Computed values

We ran r2SCAN+rVV10 on InTeF₇ (space group P-1) and found that its heat of formation is -2.46 eV per atom.
We ran rev-vdW-DF2 on PbSnI₄ (space group P2/m) and found that its density is 5.55 g cm⁻³ and its ΔE vs. competing phases is 0 meV/atom.
When Mg₂CeLa (space group Fm-3m) is calculated with GGA-PBEsol, the computed band gap is 0.00 eV.
When ScMo₃C₄ (space group Pm-3m) is calculated with GGA-PBE, the magnetic moment per atom is 0.00 μ_B/atom.
When the Au(Ru) defect in GdRu₂Si₂ (space group I4/mmm) (25% Au) is calculated with LDA (VWN), the DOS near EF (about ±0.4 eV) is 0.625 states/eV per atom, the spin polarization near the Fermi level is -19.12 %, the total spin magnetic moment of the cell is 14 μ_B and the maximum spin magnetic moment on a single atom is 6.919 μ_B.
When GaAs: GaAs with 1 As, 1 Zn and 1 H added, and 2 Ga removed, in charge state −2, structure 293294 is calculated with r2SCAN meta-GGA, the E − E_start is -1.15 eV.
We ran HSE06, of the electrons alone, at long wavelengths on Ca₅O(O₂)₄ (space group R-3m) and found that its optical anisotropy Δn is 0.128 and its refractive index n is 1.694.
We ran PET-OMAD-S (machine-learned potential) on ordered AlAs₀.₅P₀.₅ (space group P-4m2) and found that its isotropic shear modulus μ (Hill approximation) is 38.58 GPa, its Young's modulus E in the Hill approximation is 98.98 GPa, its maximum zone-centre phonon frequency ω_max of the modelled cell is 408.8 cm-1, its alloy formation enthalpy from the F-43m parent compounds AlAs and AlP is 5.138 meV/atom, its Poisson's ratio (Hill) is 0.283 and its longitudinal wave speed cL in a polycrystal is 6.443 km/s.
When rock-salt barium monosulfide is calculated with GGA-PBEsol, the average volume per atom is 31.7 A^3/atom. Measurements on BaS (Fm-3m) find a volume of 32.58 Å³/atom (diffraction).
When KFe₃O₆ (space group C2/m) is calculated with r2SCAN+rVV10, the density is 3.59 g cm⁻³ and the E_coh per atom is 4.84 eV per atom.
We ran r2SCAN meta-GGA on TaWOs₃Ir₃ (space group P6₃/mmc) and found that its density is 21.42 g cm⁻³, its ΔE vs. competing phases is 97 meV/atom, its E_coh per atom is 8.01 eV per atom and its density of states at the Fermi level is 0.81 per eV per atom.
When MnCo₄Ga (space group P3m1) is calculated with r2SCAN meta-GGA, the average volume per atom is 11.6 A^3/atom.
When TaTiRu3Co3 (space group P4mm) is calculated with PET-OMat-S (machine-learned potential), the average volume per atom is 13.2 A^3/atom.
We ran r2SCAN meta-GGA on europium iron arsenide (EuFe₂As₂) (space group I4/mmm) and found that its heat of formation is -0.65 eV per atom.
We ran r2SCAN meta-GGA on sodium hexafluorophosphate (NaPF₆) (space group Fm-3m) and found that its average volume per atom is 14.6 A^3/atom. In experiments on it, the volume is 13.79 Å³/atom (diffraction).
When EuB₂O₃F₂ (space group P31m) is calculated with GGA-PBEsol, the ΔE(f → empty bands) in the Hubbard-I limit is 4.1 eV.
When HfSiC₂ (space group P-4m2) is calculated with GGA-PBEsol, the density is 7.401 g cm⁻³, the mean nearest-neighbor separation is 1.989 angstrom, the a is 3.287 angstrom, the unit-cell edge length c is 4.790 angstrom and the mean bond length between the Hf site and its 4 nearest neighbours is 2.134 angstrom.
When VMo₃O₆ (space group R-3) is calculated with r2SCAN+U, the average volume per atom is 11.5 A^3/atom.
We ran r2SCAN+rVV10 on Hg₂MoO₂F₄ (space group P1) and found that its magnetic moment per atom is 0.00 μ_B/atom.
We ran GGA-PBE on HfVGe2 (space group P4/mmm) (remark: not the ground state) and found that its average volume per atom is 18.4 A^3/atom.
When ZrRuGa (space group P-62m) is calculated with GGA-PBE, the average volume per atom is 17.1 A^3/atom.
When Ta2WCu (space group P4/mmm) is calculated with GGA-PBEsol, the lowest optical phonon frequency at Γ (imaginary shown as negative) is 101.8 cm-1, the phonon-limited basal-plane resistivity at room temperature is 29.81 micro-ohm cm, the phonon contribution to the c-axis resistivity at room temperature is 24.82 micro-ohm cm, the electron-phonon coupling strength λ is 0.638 and the 300 K electron mean free path is 4.059 nm.
We ran PBE0@PBE on a 2D slab of ordered In₀.₅Ga₀.₅Se (space group R3m) (4 layers) and found that its computed minimum vertical band gap is 1.875 eV.
We ran RPBE on Ga substituting for Si in HfSiO4 (space group F-43m) (1 in 4) and found that its total spin magnetic moment of the cell is 1 μ_B and its maximum spin magnetic moment on a single atom is 0.100 μ_B.
We ran VASP (PBE+U) on Be-doped Al₂₂Ga₁₄N₃₆ and found that its defect level (VBM = 0) is 0.9491 eV, its energy barrier for hole capture is 0.00734 eV, its log10(h⁺ capture coeff.) is -4.82 cm³/s and its radiative electron capture coefficient is 0.162 10⁻¹³ cm³/s.
When RbTlBi2O4 (space group P1) is calculated with r2SCAN meta-GGA, the magnetic moment per atom is 0.00 μ_B/atom.
When Na₂VO₂ (space group C2/m) is calculated with r2SCAN meta-GGA, the magnetic moment per atom is 0.03 μ_B/atom.
We ran r2SCAN meta-GGA on Li10Cr2N7 (space group R-3) and found that its density is 2.24 g cm⁻³, its ΔE vs. competing phases is 136 meV/atom, its E_coh per atom is 3.62 eV per atom and its density of states at the Fermi level is 0.22 per eV per atom.
We ran GGA-PBEsol on tetragonal hafnium(II) hydride and found that its average volume per atom is 8.4 A^3/atom. Experimentally, it has a volume of 8.77 Å³/atom (diffraction).
We ran PET-MAD-S 1.6 (machine-learned potential) on TiVWN3 (space group Amm2) and found that its lowest optical phonon frequency at Γ (imaginary shown as negative) is 183.4 cm-1.
When ordered Cs₀.₇₅Rb₀.₂₅Br (space group Pm-3m) is calculated with r2SCAN0, the computed band gap is 6.53 eV.
We ran r2SCAN meta-GGA on LuVO₃ (space group Pnma) and found that its maximum atomic magnetic moment μ_max is 1.50 μ_B, its saturation magnetic polarisation Js is 0.43 T and its energy change from FM to the most stable non-FM ordering is 8 meV per magnetic atom. Experimentally, it has an ordered moment of 1.2 μB (single crystal, for V, single-crystal neutron diffraction and spherical neutron polarimetry).